First-principles data

| formula | symmetry | case | experiment | functional | average volume per atom [Å³ per atom] |
|---|---|---|---|---|---|
| ErPtSi | Pnma | - | - | r²SCAN | 18.1 |
| Li₂Pu₂Br₇ | P1̄ | - | - | r2SCAN+rVV10 | 44.4 |
| SrIrSn | P4/nmm | - | - | DFT-LDA | 24.1 |
| InBiSe₂ | R3m | +1.5% uniaxial strain parallel to [11̄00] | - | DFT-LDA | 27.6 |
| potassium cyanide | Pnma | - | - | r2SCAN+D4 | 38.9 |
| Pd₆Cu₅Ge | Cmmm | - | - | r²SCAN | 13.4 |
| LaZn₃As₃ | Pnma | - | volume = 21.41 Å³/atom (296 K, diffraction) | r2SCAN+rVV10 | 21.1 |
| Hg₃AsS₄Br | P6₃mc | - | - | GGA-PBE | 28.3 |